{"formula": "Ni15Ti4O24", "sg": "P-3m1", "xc": "r2SCAN+U", "formation energy [eV per atom]": -1.79}
{"formula": "In2CrSbO8", "sg": "Cmmm", "xc": "r2SCAN+U", "distance to the next valence band of its spin [eV]": 0.13}
{"formula": "V2Al", "sg": "Cmcm", "case": "+3% (010) biaxial strain, out-of-plane dimension fixed", "xc": "PBEsol", "lowest optical phonon at the zone centre (negative if imaginary) [cm⁻¹]": 137.4}
{"formula": "Ni3PdGe4", "sg": "P21/m", "xc": "r2SCAN", "volume [Å³ per atom]": 14.0}
{"formula": "Y2Se3", "sg": "Fddd", "xc": "r2SCAN+rVV10 shifted to the HSE06 gap", "refractive index at long wavelengths": 2.52, "electronic permittivity": 6.34, "refractive index at 589 nm": 2.75, "birefringence at long wavelengths": 0.010, "birefringence at 589 nm": 0.007, "onset of direct absorption at 1 per μm [eV]": 2.82}
{"formula": "beta-Ca2SiO4", "sg": "P21/c", "case": "V_Si", "xc": "r2SCAN with HSE06 band edges", "remark": "further charges may be stable", "emission width at 300 K (electron capture at charge -3) [eV]": 0.76}
{"formula": "FeTi4Te8", "sg": "C2/m", "xc": "r2SCAN+rVV10", "elastic constant (C46) [GPa]": -8.5}
{"formula": "PtF4", "sg": "P2/c", "xc": "HSE06", "calculated band gap [eV]": 3.58}
{"formula": "Ti6NbGa5", "sg": "Immm", "xc": "r2SCAN", "remark": "elastically unstable", "elastic constant (C11) [GPa]": 232, "elastic constant (C12) [GPa]": 117, "elastic constant (C13) [GPa]": 53.9, "elastic constant (C22) [GPa]": 149, "elastic constant (C23) [GPa]": 111, "elastic constant (C33) [GPa]": 220}
{"formula": "CaPd4Sn12", "sg": "Im-3", "xc": "r2SCAN", "states at the Fermi level per eV per atom of its element (Ca 3d)": 0.27, "states at the Fermi level per eV per atom of its element (Pd 4d)": 0.099, "states at the Fermi level per eV per atom of its element (Sn 5s)": 0.047, "states at the Fermi level per eV per atom of its element (Sn 5p)": 0.50}
{"formula": "Ba2Zr7O16", "sg": "R-3", "xc": "r2SCAN+rVV10", "bulk modulus [GPa]": 191}
{"formula": "AgBi2InS5", "sg": "Cmc21", "case": "Pb on Bi's site, site 4a at 0 0.35 0.28", "xc": "HSE06", "transition level above valence band (+1/-1) [eV]": 0.13, "transition level below conduction band (+1/-1) [eV]": 1.73}
{"formula": "In2AgZn", "sg": "Pm", "xc": "PBEsol", "remark": "doubtful", "mean Fermi velocity [10⁵ m/s]": 11.32}
{"formula": "roterbärite (CuPdBiSe3)", "case": "(010)-oriented surface, 7.9-Å-thick slab", "xc": "PBEsol", "surface energy [J/m²]": 0.58}
{"formula": "GeSbBr", "sg": "P-3m1", "xc": "r2SCAN+D4", "volume [Å³ per atom]": 32.8}
{"formula": "Li2IrGa", "sg": "F-43m", "xc": "AM05", "volume [Å³ per atom]": 13.0, "measured": "Li2IrGa (Fm-3m): volume 13.77 Å³/atom (diffraction)"}